First-principles data

We ran DFT-r2SCAN on CaYSn6 (P4/mmm) and found that its shear modulus G is 23.2 GPa, its Young's modulus (Y) is 61.2 GPa, its lateral contraction ratio ν is 0.32, its D_calc is 6.66 g cm⁻³, its bulk modulus of elasticity is 55.8 GPa and its A^U is 0.55.
When ZnGa5Al2 (P-1) is calculated with DFT-r2SCAN, the calculated band gap is 0.00 eV.
We ran DFT-r2SCAN on Al5O6(BO3) (Cmc21) and found that its frequency of the strongest IR mode is 1281 cm-1, its intensity of the strongest IR band is 1200 km/mol, its infrared intensity sum is 11637 km/mol and its highest polar LO phonon frequency is 1440 cm-1.
When Mg at infinite dilution in β1-Ni3Si is calculated with DFT-r2SCAN (remark: it replaces Si), the E_sol at the solubility limit is 0.47 eV and the solute relaxation volume is 4.5 Å³ per solute atom.
When an Ag3Sn(100)/gadolinium scandate (001) stack is calculated with r2SCAN+rVV10 (remark: this method failed a lab check: work of separation), the work per unit area to separate the interface into two free surfaces is 0.95 J/m^2.
We ran r2SCAN+rVV10 with HSE06 band edges on zircon-structured yttrium orthovanadate (110) with a bismuth(0001) overlayer and found that its electron Schottky barrier is 0.389 eV.
We ran DFT-r2SCAN on ZnInAl (P21/m) and found that its hyperbolic bandwidth is 0.00 eV and its average interband ε₂ between 800 and 2500 nm is 65.
We ran r2SCAN+rVV10 on P-4m2 InGaSb2(001) [zincblende (100)] on P4mm BaTiO3(100) and found that its work per unit area to separate the interface into two free surfaces is 0.71 J/m^2, its shortest nearest-neighbor distance across the interface is 2.24 Å and its dipole-induced potential shift at the interface is 0.28 eV.
When BaAgP (P63/mmc) is calculated with r2SCAN and r2SCAN+rVV10, the high-frequency dielectric constant ε∞ is 10.8, the ionic contribution to the dielectric constant is 10.2, the optical refractive index is 3.28, the n_max − n_min is 0.699, the electronic zero-frequency reflectivity R(0) is 0.284 and the electronic polarizability is 14.1 Å³ per formula unit.
We ran r2SCAN+U on NaMgNpBr6 (P-31c) and found that its principal EFG component Vzz at the Na site is -0.029 ×10²¹ V/m², its EFG asymmetry parameter η at the Na site is 0.00, its unsigned quadrupole coupling constant (QCC) of Na is 0.072 MHz, its highest nuclear quadrupole resonance frequency of sodium is 0.036 MHz, its principal EFG component Vzz at the Mg site is -0.02 ×10²¹ V/m² and its EFG asymmetry parameter η at the Mg site is 0.00.
In experiments on LaOBr (P4/nmm), the optical gap is 5.35 eV (powder, diffuse reflectance edge). We ran TASK on LaOBr (P4/nmm) and found that its calculated smallest direct gap is 5.235 eV.
We ran DFT-r2SCAN on PtCu6Zn (P4/mmm) and found that its volume-normalized absorption cross section of a small nanosphere in water (400–700 nm) is 23 μm²/μm³ and its volume-normalized absorption cross section of a small nanosphere in water (700–1350 nm) is 2.7 μm²/μm³.
We ran r2SCAN+rVV10 on Sr2Zn2Bi3 (Cmcm) and found that its atomic volume is 29.3 Å^3/atom.
We ran DFT-r2SCAN on PdGaTeO6 (C2/c) and found that its mean Bader effective charge QB of Pd is 1.42 e, its mean Bader effective charge QB of Ga is 2.02 e, its mean Bader effective charge QB of Te is 3.40 e and its mean Bader effective charge QB of O is -1.14 e.
We ran r2SCAN+rVV10 on Y3ScCu4Ge2Si2 (Cmc21) and found that its D_calc is 6.00 g cm⁻³, its formation energy with respect to competing phases is 26 meV/atom, its cohesive energy (E_coh) is 5.02 eV/atom and its DOS at EF is 0.16 per eV per atom.
When the Cr(Ge) defect in δ-GeS2 (I41/acd) (defect formation energy minimized over growth conditions) is calculated with r2SCAN+rVV10 with HSE06 band edges (remark: further charges may be stable), the charge-state +1 formation energy (EF at the VB maximum) is 0.84 eV, the charge-state 0 formation energy (EF at the VB maximum) is 1.42 eV, the charge-state -1 formation energy (EF at the VB maximum) is 3.46 eV and the charge-state -2 formation energy (EF at the VB maximum) is 6.78 eV.